DFT results

Task: estimate the r2SCAN result for Sr3Re2O9 [R-3m].
Answer: volume per atom 12.6 Å³ per atom

Task: estimate the r2SCAN result for YZr2 [Cmcm].
Answer: yttrium electric field gradient (V$_{zz}$) -8.66 ×10²¹ V/m² and EFG asymmetry parameter η at the Y site 0.73

Task: estimate the r2SCAN+rVV10 result for C$_{4}$H$_{10}$Cl$_{4}$HfSe$_{2}$ [P2$_{1}$].
Answer: hole effective mass along the b axis 1.2 mₑ and hole effective mass along [100] 3.0 mₑ

Task: estimate the r2SCAN+U+rVV10 result for MoI3 [P63/mcm] (at 300 K).
Answer: κ-weighted median phonon group velocity for transport along the most conductive direction 2.0 km s⁻¹ and median lifetime of phonons carrying heat along the best-conducting direction 12 ps

Task: estimate the PBEsol result for AlB2-type CrB$_{2}$ [P6/mmm] (+2% biaxial strain in the (0001) plane, other dimensions held).
Answer: mean distance to the closest neighbouring atom 1.918 Å, minimum first-shell coordination distance d$_{min}$ of Cr 2.276 Å and distance from Cr to its farthest first-shell neighbor 2.276 Å

Task: estimate the r2SCAN+U+rVV10 result for the gold titanium fluoride AuTiF$_{6}$ [C2/m].
Answer: average net Bader charge per Au atom 1.32 e, average net Bader charge per Ti atom 2.58 e and average net Bader charge per F atom -0.65 e

Q: What does r2SCAN give for the Y-Au-Zn compound YAu$_{3}$Zn$_{9}$ [C2/m]?
A: The density of states at the Fermi energy is 0.35 per eV per atom.

Q: What does HSE06 give for Ba$_{2}$P$_{2}$S$_{6}$ [P$\bar{1}$]?
A: The calculated smallest direct gap is 3.85 eV.
When Ba2P2S6 (P21/c) is measured, the band gap is 4.3 eV (powder, 295 K, UV-vis diffuse reflectance).

Q: What does r2SCAN+U give for CaV2(PO4)2F2 [C2]?
A: The Λ$_{50}$ (r2SCAN+U phonon BTE, 300 K) is 1.6 nm and the four-phonon scattering fraction for heat-carrying modes at room temperature from the Boltzmann transport equation with r2SCAN+U is 20.7 %.

Task: estimate the r2SCAN result for Ag9AlS6 [P1].
Answer: convex hull distance ΔE$_{hull}$ 1 meV per atom, cohesive energy E$_{c}$ 3.27 eV atom⁻¹ and crystallographic density D$_{x}$ 6.28 g/cc

Task: estimate the r2SCAN result for the scandium tantalum carbide Sc$_{3}$Ta$_{2}$C$_{4}$ [C2/m].
Answer: density of states at the Fermi level with spin-orbit coupling 0.32 per eV per atom and cohesive energy E$_{c}$ including the spin-orbit interaction 7.09 eV atom⁻¹

Task: estimate the r2SCAN result for NaAc(SO$_{4}$)$_{2}$ [P$\bar{1}$].
Answer: energy separation ΔE to the next valence band 0.01 eV

Task: estimate the r2SCAN+SOC result for the calcium scandium telluride CaSc$_{2}$Te$_{4}$ [P2/m] (remark: The undoped crystal's own electrons and holes change the coefficient by 10 μV/K or more up to 10¹⁸ per cm³ at 300 K, up to 10¹⁹ at 600 K and up to 10²⁰ at 900 K, and the second set's often at heavier doping and lower temperature too. Those values hang on the gap, and on giving electrons and holes the same relaxation time. r2SCAN usually makes a gap too narrow. HSE06 gives these bands a gap of 0.54 eV).
Answer: intrinsic conductivity normalised by the scattering time τ along the axis of highest σ at room temperature 0.044 ×10¹⁸ per Ω m s, intrinsic conductivity normalised by the scattering time τ along the axis of highest σ at 600 K 0.77 ×10¹⁸ per Ω m s, intrinsic conductivity normalised by the scattering time τ along the axis of highest σ at 900 K 2.6 ×10¹⁸ per Ω m s, undoped σ/τ along the second-best conducting axis at room temperature 0.037 ×10¹⁸ per Ω m s, undoped σ/τ along the second-best conducting axis at 600 K 0.65 ×10¹⁸ per Ω m s and undoped σ/τ along the second-best conducting axis at 900 K 2.2 ×10¹⁸ per Ω m s

Q: What does PBEsol+DMFT give for the molybdenum nitride Mo$_{4}$N$_{3}$ [Imm2]?
A: The largest screened d-shell local moment in the paramagnetic phase is 0.077 μB and the maximum equal-time d-shell moment is 1.713 μB.

Q: What does r2SCAN give for HfZr$_{2}$Rh$_{2}$CuAl$_{3}$ [Amm2]?
A: The C$_{abs}$/V of a small sphere in water (400–700 nm) is 13 μm²/μm³ and the C$_{abs}$/V of a small sphere in water (700–1350 nm) is 3.5 μm²/μm³.

Q: What does r2SCAN+rVV10 give for the TbN(100) (Fm$\bar{3}$m)/CaH$_{2}$(100) (Pnma) interface?
A: The work per unit area to separate the interface into two free surfaces is 1.33 J m-2, the d$_{min}$ (film–substrate) is 2.22 Å and the potential step due to the interface dipole is -0.84 eV.

Task: estimate the r2SCAN result for Ti8Co2Bi [C2/m].
Answer: volume per atom 16.6 Å³ per atom

Q: What does HSE06 give for C$_{8}$H$_{12}$N$_{6}$NiO$_{2}$S$_{2}$ [P2$_{1}$/c]?
A: The calculated smallest direct gap is 5.31 eV.

Q: What does r2SCAN+SOC give for free carriers (electrons) in As$_{2}$Te$_{3}$O$_{11}$ [P$\bar{1}$]?
A: The maximum PF/τ at room temperature is 6.4 ×10¹⁰ W/(m K² s), the maximum PF/τ at 600 K is 13 ×10¹⁰ W/(m K² s) and the maximum PF/τ at 900 K is 21 ×10¹⁰ W/(m K² s).

Q: What does r2SCAN give for monoclinic ZrO2 [P21/c] (at 5 GPa)?
A: The lattice parameter a is 5.084 Å, the unit-cell edge length b is 5.233 Å, the cell length c is 5.218 Å, the crystallographic density D$_{x}$ is 5.962 g/cc, the mean distance to the closest neighbouring atom is 2.073 Å and the minimum first-shell coordination distance d$_{min}$ of O is 2.043 Å.
As measured, ZrO2 (P21/c) has a = 5.148, b = 5.203, c = 5.316 Å (on the paper's own axes). As measured, ZrO2 (baddeleyite, P21/c) at ambient pressure has a density of 5.82 g/cm³ (measured specific gravity, natural mineral).

Task: estimate the HSE06 result for the barium cadmium oxide Ba$_{3}$CdO$_{4}$ [Amm2].
Answer: E$_{form}$ -2.16 eV atom⁻¹

Task: estimate the r2SCAN result for Zr2RuRh [P4/mmm].
Answer: minimum Zr–Rh interatomic distance 2.83 Å and minimum Zr–Ru interatomic distance 2.83 Å

Task: estimate the r2SCAN result for Rb$_{3}$Sn$_{2}$(SO$_{4}$)$_{2}$Cl$_{3}$ [C2/m].
Answer: calculated smallest direct gap 3.70 eV and calculated energy gap including spin-orbit interaction 3.30 eV

Task: estimate the r2SCAN result for V$_{3}$AsTe$_{3}$ [P6$_{3}$/m].
Answer: net magnetization 0.00 Bohr magnetons per atom